compound; symmetry; case; measured; functional; result
KBaGaTe3; Cmcm; -; -; r2SCAN+rVV10; "calculated direct gap Eg^dir 0.67 eV; calculated Eg (with SOC) 0.63 eV"
cubic Li3UN3; No. 221; -; -; HSE06 hybrid DFT; "calculated direct gap Eg^dir 1.01 eV; calculated Eg (with SOC) 1.00 eV; calculated direct gap Eg,dir with spin-orbit coupling included 1.00 eV"
trigonal Eu2H3I; No. 164; -; -; HSE06 hybrid DFT; calculated direct gap Eg^dir 1.76 eV
monoclinic YAuSnTe3; No. 11; -; -; HSE06 hybrid DFT; "calculated direct gap Eg^dir 1.36 eV; calculated Eg (with SOC) 0.92 eV; calculated direct gap Eg,dir with spin-orbit coupling included 1.26 eV"
orthorhombic Li2CdGeS4; No. 31; -; optical gap 3.1 eV (diffuse-reflectance spectroscopy), band gap 3.15 eV; HSE06 hybrid DFT; "calculated direct gap Eg^dir 3.46 eV; calculated Eg (with SOC) 3.45 eV"
orthorhombic Te2SeO7; No. 31; -; -; GW (G0W0@r2SCAN); "calculated direct gap Eg^dir 5.38 eV; Z_VBM 0.78; Z factor at the conduction band edge 0.81; calculated Eg (with SOC) 5.18 eV; calculated direct gap Eg,dir with spin-orbit coupling included 5.31 eV"
Cs2PbV3F12; C2/m; -; -; HSE06 hybrid DFT; "calculated direct gap Eg^dir 1.01 eV; calculated Eg (with SOC) 1.01 eV"
Sr3Sn2O7; I4/mmm; -; -; HSE06 hybrid DFT; "calculated direct gap Eg^dir 4.38 eV; calculated Eg (with SOC) 3.91 eV; calculated direct gap Eg,dir with spin-orbit coupling included 4.37 eV"
orthorhombic GdScS3; No. 62; r²SCAN-relaxed geometry; band gap 2.1 eV (optical band gap); r2SCAN0; calculated direct gap Eg^dir 3.86 eV
triclinic C10H12INO6S; No. 1; -; -; HSE06 hybrid DFT; "calculated direct gap Eg^dir 4.81 eV; calculated Eg (with SOC) 4.77 eV; calculated direct gap Eg,dir with spin-orbit coupling included 4.79 eV"
rhombohedral K2TlGa3F12; No. 166; -; -; HSE06 hybrid DFT; "calculated direct gap Eg^dir 6.01 eV; calculated Eg (with SOC) 5.81 eV; calculated direct gap Eg,dir with spin-orbit coupling included 5.93 eV"
BaAtF; P4/nmm; -; -; HSE06 hybrid DFT; "calculated direct gap Eg^dir 4.58 eV; calculated Eg (with SOC) 3.64 eV; calculated direct gap Eg,dir with spin-orbit coupling included 3.64 eV"